Calculated properties

Formula & Space group & System & Theory & Remark & Highest optical phonon frequency at Γ [1/cm] & observed \\
\hline
Sr$_3$Si$_2$B$_6$O$_{16}$ & P$\bar{1}$, #2 & - & DFT-r2SCAN & without LO-TO splitting & 1378 & - \\
rubidium tin gallium fluoride RbSnGaF$_6$ & P1, #1 & - & DFT-PBEsol & without LO-TO splitting & 530 & - \\
Co$_7$Al$_2$ intermetallic & P$\bar{3}$m1, #164 & - & DFT-PBEsol & without LO-TO splitting & 368 & - \\
Pb$_5$GeSe$_6$ & C2/m, #12 & - & DFT-PBEsol & without LO-TO splitting & 149 & - \\
sodium tantalum oxide NaTaO$_2$ & P6$_3$/mmc, #194 & - & MACE-MPA-0 (machine-learned potential) & without LO-TO splitting & 607 & - \\
Mg$_2$Zn$_2$STe$_3$ & Pmm2, #25 & +1% uniaxial strain along [100] & DFT-PBEsol & without LO-TO splitting & 336 & - \\
NiAs-type titanium(II) sulfide & - & - & HISS & without LO-TO splitting & 356 & - \\
zinc scandium sulfide ZnScS$_2$ & R$\bar{3}$m, #166 & - & PET-OMAD-S (machine-learned potential) & without LO-TO splitting & 316 & - \\
cubic gallium antimonide & - & - & r2SCAN+rVV10 & without LO-TO splitting & 227 & highest zone-centre phonon 225.6 cm⁻¹ (zinc blende, Raman scattering) \\
In2NAs & P3m1 & - & DFT-r2SCAN & without LO-TO splitting & 531 & - \\
titanium aluminum oxide Ti$_6$Al$_2$O & Fm$\bar{3}$m, #225 & - & DFT-PBEsol & without LO-TO splitting & 503 & - \\
LuZnSn2 & P4/nmm & - & DFT-PBEsol & without LO-TO splitting & 168 & - \\
Mg$_3$Rh$_2$Cu intermetallic & Cmmm, #65 & - & DFT-PBEsol & without LO-TO splitting & 339 & - \\
Cd$_6$TeS$_5$ & Cm, #8 & - & PET-OMat-S+D3(BJ) (machine-learned potential) & without LO-TO splitting & 310 & - \\
PuO2(SeO3) & P21/m & - & r2SCAN+rVV10 & has imaginary modes; without LO-TO splitting & 972 & - \\
aluminum sulfide Al$_3$S$_2$ & R$\bar{3}$m, #166 & - & BEEF-vdW & without LO-TO splitting & 338 & - \\
BaTeP$_2$O$_8$ & C2/m, #12 & - & MACE-MPA-0 (machine-learned potential) & without LO-TO splitting & 1095 & - \\
ScHf$_3$Nb$_2$ intermetallic & P$\bar{6}$2m, #189 & - & MACE-MPA-0 (machine-learned potential) & without LO-TO splitting & 168 & - \\
MgSc2ZrO & P4/mmm & - & DFT-PBEsol & without LO-TO splitting & 469 & - \\
potassium copper iridium hydride K$_2$CuIrH$_6$ & P$\bar{3}$m1, #164 & - & DFT-PBEsol & without LO-TO splitting & 1955 & - \\
VFeRhPt intermetallic & Pmmm, #47 & -0.5% uniaxial strain along [001] & PET-OMat-S (machine-learned potential) & without LO-TO splitting & 222 & - \\
cubic boron arsenide & F$\bar{4}$3m, #216 & +3% uniaxial strain along [001] & DFT-PBEsol & without LO-TO splitting & 679 & unstrained BAs (zinc blende, F-43m): highest zone-centre phonon 698 cm⁻¹ (single crystal, 294 K, Raman spectroscopy) \\
Ca$_3$Ga$_2$Si$_3$O$_{12}$ & Ia$\bar{3}$d, #230 & - & DFT-r2SCAN & without LO-TO splitting & 998 & - \\
Sc$_5$Pd intermetallic & C2/m, #12 & - & DFT-r2SCAN & without LO-TO splitting & 232 & - \\